Computed values

MgNi2Ga (P4/mmm), lattice fixed to that of MgPt2Ga by PBEsol+DMFT → electronic specific-heat coefficient γ 8.116 mJ/(mol K²)
KSrHfWO6 (F-43m) by a learned potential, harmonic, on a structure that the potential relaxed and DFT didn't → upper-to-lower edge frequency ratio of the lowest phonon band gap (machine-learning potential, 1 if no gap) 1.3, MLIP zero-point energy E_ZPE 58.1 meV atom⁻¹, vibrational entropy at 298 K from a machine-learning potential 229 J/(mol K)
Ag3Sn2Si3P6 (I-43m) by r²SCAN → phonon entropy at 50 K 50 J/(mol K), phonon entropy at 100 K 141 J/(mol K), phonon entropy at 200 K 295 J/(mol K), phonon entropy at 298 K 410 J/(mol K), phonon entropy at 600 K 637 J/(mol K), phonon entropy at 1000 K 812 J/(mol K)
Gd2RuB6 (Pbam) by r²SCAN → E_above_hull 0.0 meV atom⁻¹, E_coh per atom 6.38 eV atom⁻¹, density of states at the Fermi level 0.07 per eV per atom, Sommerfeld constant without mass enhancement 1.35 mJ/(mol K²), theoretical density 8.10 g/cm^3
ScZrFeGe2 (C2/m) by r²SCAN → E_above_hull 47 meV atom⁻¹, E_coh per atom 5.11 eV atom⁻¹, density of states at the Fermi level 0.36 per eV per atom, Sommerfeld constant without mass enhancement 4.20 mJ/(mol K²), theoretical density 6.48 g/cm^3
amorphous Sb10Te90 by r2SCAN+rVV10 (remark: a learned potential made the glass) → lattice vibrational entropy at room temperature 6.27 k_B per atom, zero-point vibrational energy (ZPVE) 15.9 meV atom⁻¹
ScAg2Zn10 (Fmmm) by r²SCAN → E_above_hull 61 meV atom⁻¹, E_coh per atom 1.99 eV atom⁻¹, density of states at the Fermi level 0.39 per eV per atom, Sommerfeld constant without mass enhancement 11.8 mJ/(mol K²), theoretical density 7.51 g/cm^3
NbW3Se6Te2 (P-6m2), uniaxially strained by -1.6% along [1-100] by PBEsol+DMFT → electronic specific-heat coefficient γ 13.92 mJ/(mol K²)
Zr2RuPd (P4/mmm) by r²SCAN → E_above_hull 62 meV atom⁻¹, E_coh per atom 6.08 eV atom⁻¹, density of states at the Fermi level 0.79 per eV per atom, Sommerfeld constant without mass enhancement 7.48 mJ/(mol K²), theoretical density 9.02 g/cm^3
CaNiC (P42/mmc) by PBEsol+DMFT → electronic specific-heat coefficient γ 3.495 mJ/(mol K²)
a-BC:H (28 at.% B, 65 at.% C and 7 at.% H, mass density 1.862 g cm⁻³) by r2SCAN+rVV10 (remark: a learned potential made the glass) → lattice vibrational entropy at room temperature 0.840 k_B per atom, zero-point vibrational energy (ZPVE) 155 meV atom⁻¹
triclinic NiV2O6 by r2SCAN+U → phonon entropy at 50 K 5.4 J/(mol K), phonon entropy at 100 K 29.7 J/(mol K), phonon entropy at 200 K 93.6 J/(mol K), phonon entropy at 298 K 151.2 J/(mol K), phonon entropy at 600 K 279.9 J/(mol K), phonon entropy at 1000 K 387.9 J/(mol K)
NiPdTaTe3 (P2_1/m) by r2SCAN+rVV10 → E_above_hull 0.0 meV atom⁻¹, E_coh per atom 4.62 eV atom⁻¹, density of states at the Fermi level 0.37 per eV per atom, Sommerfeld constant without mass enhancement 5.22 mJ/(mol K²), theoretical density 8.47 g/cm^3, heat of formation with spin-orbit effects included -0.412 eV atom⁻¹
Ru2ZnP (Cmcm) by r²SCAN → E_above_hull 0.0 meV atom⁻¹, E_coh per atom 4.80 eV atom⁻¹, density of states at the Fermi level 0.44 per eV per atom, Sommerfeld constant without mass enhancement 4.12 mJ/(mol K²), theoretical density 9.18 g/cm^3
Ti3Ni2Pd (P4/mmm) by r²SCAN → E_above_hull 51 meV atom⁻¹, E_coh per atom 4.98 eV atom⁻¹, density of states at the Fermi level 0.79 per eV per atom, Sommerfeld constant without mass enhancement 11.16 mJ/(mol K²), theoretical density 7.17 g/cm^3
Sc5Ga3 (P6_3/mcm) by r²SCAN → E_above_hull 19 meV atom⁻¹, E_coh per atom 4.17 eV atom⁻¹, density of states at the Fermi level 1.06 per eV per atom, Sommerfeld constant without mass enhancement 19.92 mJ/(mol K²), theoretical density 4.29 g/cm^3
ordered Mg0.5Hg0.5Se (Pmn2_1) by r2SCAN+rVV10 → phonon entropy at 50 K 19.6 J/(mol K), phonon entropy at 100 K 38.4 J/(mol K), phonon entropy at 200 K 66.0 J/(mol K), phonon entropy at 298 K 84.4 J/(mol K), phonon entropy at 600 K 118.2 J/(mol K), phonon entropy at 1000 K 143.4 J/(mol K)
Cr2Co5Ir (Amm2) by r²SCAN → E_above_hull 111 meV atom⁻¹, E_coh per atom 4.67 eV atom⁻¹, density of states at the Fermi level 0.57 per eV per atom, Sommerfeld constant without mass enhancement 10.72 mJ/(mol K²), theoretical density 10.49 g/cm^3, heat of formation with spin-orbit effects included 0.047 eV atom⁻¹
Mn2MoN (R3m), (11-20) plane strained biaxially by -2% by PBEsol+DMFT → electronic specific-heat coefficient γ 20.084 mJ/(mol K²)
Y2Co2In (C2/c) by r²SCAN → E_above_hull 104 meV atom⁻¹, E_coh per atom 4.26 eV atom⁻¹, density of states at the Fermi level 0.83 per eV per atom, Sommerfeld constant without mass enhancement 9.75 mJ/(mol K²), theoretical density 6.68 g/cm^3
ordered TiGe0.125Si0.875 (P-1) by r2SCAN, quasi-harmonic to first order, at constant pressure, with the electrons' part, if any → heat capacity at constant pressure at room temperature (r2SCAN) 43.4 J/(mol K)
Hf6NbZn5 (Immm) by r²SCAN → E_above_hull 23 meV atom⁻¹, E_coh per atom 4.52 eV atom⁻¹, density of states at the Fermi level 0.77 per eV per atom, Sommerfeld constant without mass enhancement 21.8 mJ/(mol K²), theoretical density 11.36 g/cm^3, heat of formation with spin-orbit effects included -0.193 eV atom⁻¹
HfVAl6 (P4/mmm) by PBEsol+DMFT → electronic specific-heat coefficient γ 6.960 mJ/(mol K²)
ScTe5 (Cmcm) by r2SCAN+rVV10, harmonic → upper-to-lower edge frequency ratio of the lowest phonon band gap (r2SCAN, 1 if no gap) 1.15, zero-point energy (r2SCAN) 20.1 meV atom⁻¹, r2SCAN vibrational entropy at 298 K 271.8 J/(mol K)
Rh(SO4)F (P-1) by r²SCAN → phonon entropy at 50 K 6.3 J/(mol K), phonon entropy at 100 K 25.9 J/(mol K), phonon entropy at 200 K 70.7 J/(mol K), phonon entropy at 298 K 110.6 J/(mol K), phonon entropy at 600 K 204.4 J/(mol K), phonon entropy at 1000 K 285.6 J/(mol K)
Zr4C3Sb (P6_3/mmc) by r²SCAN → E_above_hull 1 meV atom⁻¹, E_coh per atom 6.98 eV atom⁻¹, density of states at the Fermi level 0.24 per eV per atom, Sommerfeld constant without mass enhancement 4.48 mJ/(mol K²), theoretical density 7.01 g/cm^3, heat of formation with spin-orbit effects included -0.964 eV atom⁻¹
Cs6AgO2 (C2/m) by r2SCAN+rVV10 → E_above_hull 90 meV atom⁻¹, E_coh per atom 2.23 eV atom⁻¹, density of states at the Fermi level 0.42 per eV per atom, Sommerfeld constant without mass enhancement 9.00 mJ/(mol K²), theoretical density 3.79 g/cm^3
Co4MnSe8 (F-43m) by r²SCAN → E_above_hull 42 meV atom⁻¹, E_coh per atom 3.65 eV atom⁻¹, density of states at the Fermi level 0.17 per eV per atom, Sommerfeld constant without mass enhancement 5.2 mJ/(mol K²), theoretical density 6.07 g/cm^3
Fe2PdPtNi4B4 (Amm2) by PBEsol+DMFT → electronic specific-heat coefficient γ 39.82 mJ/(mol K²)
V3NiPt4 (Pmmm) by r²SCAN → E_above_hull 55 meV atom⁻¹, E_coh per atom 5.71 eV atom⁻¹, density of states at the Fermi level 0.78 per eV per atom, Sommerfeld constant without mass enhancement 14.72 mJ/(mol K²), theoretical density 14.71 g/cm^3, heat of formation with spin-orbit effects included -0.527 eV atom⁻¹
Mn3Si (Pm-3n) by PBEsol+DMFT → electronic specific-heat coefficient γ 48.68 mJ/(mol K²); vs measured: Mn3Si (Fm-3m): Sommerfeld coefficient = 68.8 mJ/(mol K²) (roughly, at low temperatures, from the heat capacity, on a polycrystal)
Zr5Mn4Ni (P4/mmm) by r²SCAN → E_above_hull 115 meV atom⁻¹, E_coh per atom 4.68 eV atom⁻¹, density of states at the Fermi level 0.70 per eV per atom, Sommerfeld constant without mass enhancement 16.4 mJ/(mol K²), theoretical density 6.65 g/cm^3